DFT results

[harmonic phonons (r²SCAN+U, with PBE+U's Born charges)] layered LiCrO2 [R-3m]: phonon heat capacity at 298 K in the harmonic approximation (r2SCAN+U) = 72.8 J/(mol K)
[r²SCAN+U, harmonic, at constant volume] spinel ZnCo2O4: phonon heat capacity at 298 K in the harmonic approximation (r2SCAN+U) = 119.0 J/(mol K)
[r²SCAN+U, harmonic, at constant volume] layered LiCoO2 [R-3m], element: Li: phonon heat capacity at 298 K in the harmonic approximation (r2SCAN+U) = 69.2 J/(mol K) [experiment: heat capacity 71.56 J/(mol K) (298.15 K, adiabatic calorimetry)]
[r²SCAN+U, harmonic, at constant volume] LiNiO2 [P2_1/c]: phonon heat capacity at 298 K in the harmonic approximation (r2SCAN+U) = 75.2 J/(mol K)
[harmonic phonons (r²SCAN+U, with PBE+U's Born charges)] CaMnO2 [R-3m]: phonon heat capacity at 298 K in the harmonic approximation (r2SCAN+U) = 84.4 J/(mol K)